DFT results

crystal; space group; expt.; method; formation enthalpy [eV per atom]
Sc4MgAl8; No. 160; -; DFT-r2SCAN; -0.35
GeSi2O6; No. 136; -; DFT-r2SCAN; -2.51
Hg3O2Cl2; No. 14; -; r2SCAN+rVV10; -0.64
SrPtH4; P4/mmm; -; DFT-r2SCAN; -0.47
Ag2HfS3; No. 15; -; DFT-r2SCAN; -0.88
beta-MgH2; No. 205; MgH2 (P42/mnm): formation enthalpy -75.3 kJ/mol, or -0.26 eV/atom (298.15 K); DFT-r2SCAN; -0.23
InVNAs; No. 160; -; PET-OMat-S (machine-learned potential); -0.20
PdBi; No. 194; -; r2SCAN+rVV10; -0.31
Li2CuO2; No. 12; Li2CuO2 (Immm): formation enthalpy -778.2 kJ/mol (powder, 298 K, oxide melt drop solution calorimetry); DFT-r2SCAN; -1.52
LaPtGe; I41md; -; DFT-PBE; -1.09
ordered BaMnSb0.5As1.5; No. 44; -; r2SCAN+rVV10; -0.97
CsFeF5; P4/mmm; -; r2SCAN+U; -2.51
Sr2NiCoN2; No. 136; -; DFT-r2SCAN; -0.60
InHfS3Cl; No. 51; -; r2SCAN+rVV10; -1.36
PtIn2; No. 225; -; DFT-r2SCAN; -0.61
Li2NpN2; No. 164; -; DFT-r2SCAN; -1.10